DFT-r2SCAN run on CaMgGe2O6 [C2/c] finished: E_form = -2.46 eV atom⁻¹
DFT-r2SCAN run on VWSi4 [P4/mmm] finished: E_form = -0.36 eV atom⁻¹
PET-OMat-S (machine-learned potential) run on RuNbCN [R3m] finished: E_form = -0.22 eV atom⁻¹
DFT-r2SCAN run on CsCl-type ScPd finished: E_form = -0.91 eV atom⁻¹; vs measured: formation enthalpy = -179 kJ/mol, or -0.926 eV/atom
DFT-r2SCAN run on MnO(OH)·H2O [P2_1] finished: E_form = -1.39 eV atom⁻¹; vs measured: Mn(OH)3 (phase not stated): formation enthalpy = -212 kcal/mol (298 K, precipitated)
PBEsol+D3(BJ) run on Na2Au [I4/mcm] finished: E_form = -0.19 eV atom⁻¹
DFT-r2SCAN run on YTe [P-6m2] (remark: doubtful: it includes the strain energy of another functional's geometry) finished: E_form = -1.50 eV atom⁻¹
DFT-r2SCAN run on ScTa2C2 [R-3m] finished: E_form = -0.75 eV atom⁻¹